Simulation summary

| Crystal | Space group | System | observed | Functional | Remark | Result |
|---|---|---|---|---|---|---|
| SrAgO2 | C2/m | at 300 K | - | DFT-r2SCAN | - | intragranular κ_lat along the a axis (grain size 100 nm) 4.8 W m⁻¹ K⁻¹; lattice thermal conductivity along the b axis within a single 100 nm grain 3.6 W m⁻¹ K⁻¹; single-grain lattice thermal conductivity κl (c axis, 100 nm grain) 3.7 W m⁻¹ K⁻¹ |
| Er4MgCo | F-43m | (110) surface, no spin | - | DFT-r2SCAN | - | surface energy σ 1.2 J/m^2 |
| CaMgCoNi3 | R3m | - | - | DFT-PBEsol | - | D_calc 6.00 g/cm3; energy relative to competing phases 52 meV per atom; DOS at the Fermi level 1.00 per eV per atom |
| tetragonal HfZrPt | P4/mmm | - | - | DFT-r2SCAN | - | small-sphere absorption in water over the 400–700 nm range 13 μm²/μm³; small-sphere absorption in water over the 700–1350 nm range 4.8 μm²/μm³ |
| amorphous germanium-antimony-tellurium-selenium (22 at.% Ge, 22 at.% Sb, 22 at.% Te and 34 at.% Se) | - | - | - | r²SCAN+rVV10 | a learned potential made the glass | isochoric specific heat capacity from harmonic phonons at 500 K 0.252 J g⁻¹ K⁻¹; isochoric specific heat capacity from harmonic phonons at 600 K 0.253 J g⁻¹ K⁻¹ |
| cubic VZn3 | Pm-3m | - | a = 3.848 Å (diffraction) | DFT-r2SCAN | - | D_calc 7.597 g/cm3; average distance from each atom to its closest neighbor 2.673 angstrom; lattice parameter a 3.780 angstrom; average Zn-site bond length (12 nearest neighbors) 2.673 angstrom |
| BaCuInSn2 | Imm2 | - | - | DFT-r2SCAN | - | density of states at the Fermi energy 0.28 per eV per atom |
| monoclinic C7H2F5NO | P2_1/c | - | - | r²SCAN+rVV10 | - | E above hull 276 meV per atom; cohesion energy 5.18 eV atom⁻¹; D_calc 2.00 g/cm3 |
| orthorhombic SrVO2(SeO3)F | Pbca | Cl(O), site 8c at 0.13 0.61 0.39 | - | DFT-HSE06 | - | (+/0) CTL above the VBM 3.18 eV; (+/0) CTL below the CBM 1.31 eV; (0/-) CTL above the VBM 3.67 eV |
| rhombohedral Fr2KGa3F12 | R-3m | - | - | DFT-r2SCAN | - | first-neighbor distance r(Ga–F) 1.83 angstrom; first-neighbor distance r(K–F) 2.63 angstrom; first-neighbor distance r(Fr–F) 3.05 angstrom |
| orthorhombic Ba4SrMo3O12 | Immm | - | - | DFT-HSE06 | - | theoretical Eg 0.8 eV |
| NaGeSb | R3m | - | - | DFT-PBEsol | - | lowest optical phonon frequency at Γ (imaginary shown as negative) 94.28 cm⁻¹ |
| orthorhombic LiFeBr3 | Ama2 | - | - | r²SCAN+U+rVV10 | - | mean atomic volume 24 Å3/atom |
| rhombohedral Rb2HgGeBr6 | R-3 | - | - | r²SCAN+rVV10 shifted to the HSE06 gap | - | refractive index at 589 nm (E ⊥ c) 2.35; RI at 589 nm (along c) 2.32 |
| tetragonal La2Pd2Au | P4/mbm | - | - | DFT-r2SCAN | - | small-sphere absorption in water over the 400–700 nm range 22 μm²/μm³; small-sphere absorption in water over the 700–1350 nm range 6.6 μm²/μm³ |
| La2GeSi | Amm2 | - | - | DFT-PBEsol | - | ΔEf -0.8 eV atom⁻¹ |
| BaF2(111) [Fm-3m]/InP(111)B [F-43m] junction, lattice match 2 | - | - | - | r²SCAN+rVV10 | - | ideal work of separation 0.397 J/m^2; d_min (film–substrate) 2.15 angstrom; interfacial dipole -0.348 eV |
| Sr2NI(0001) [R-3m]/GaP(111)B [F-43m] junction | - | - | - | r²SCAN+rVV10 | - | ideal work of separation 0.17 J/m^2; d_min (film–substrate) 2.98 angstrom; interfacial dipole -1.09 eV |
| Y8SbAs3Te4 | R-3m | - | - | r²SCAN+rVV10 | - | L* 58; a* 0.00; CIE 1976 b* coordinate -7; chroma in the CIE L*a*b* colour space 7 |
| Mo3N2 | C2/m | (001) surface | - | DFT-r2SCAN | - | workfunction 5.4 eV |
| trigonal MnRh3In2 | P-3m1 | - | - | DFT-r2SCAN | - | imaginary part of the interband dielectric function at 0.5 eV 23; imaginary part of the interband dielectric function at 0.75 eV 27; imaginary part of the interband dielectric function at 1 eV 30; imaginary part of the interband dielectric function at 1.25 eV 25; imaginary part of the interband dielectric function at 1.5 eV 21; imaginary part of the interband dielectric function at 2 eV 18 |
| monoclinic LaY5As5P | Cm | - | - | WC | - | electronic DOS in a window of about ±0.4 eV centered on the Fermi energy 0.134 states/eV per atom |
| rhombohedral SrMgSe2 | R-3m | - | - | r²SCAN+rVV10 shifted to the HSE06 gap | - | long-wavelength limit of the optical refractive index n∞ 2.34; electronic contribution to the dielectric constant 5.46; refractive index at 589 nm 2.46; birefringence in the long-wavelength limit 0.014; optical birefringence at 589 nm 0.022; Abbe number 14 |
| orthorhombic Ca2AgGaF8 | Cmmm | - | - | DFT-r2SCAN | - | elastic tensor component C11 140 GPa; elastic tensor component C12 15.8 GPa; elastic tensor component C13 66.7 GPa; elastic tensor component C22 158 GPa; elastic tensor component C23 41.3 GPa; elastic tensor component C33 125 GPa |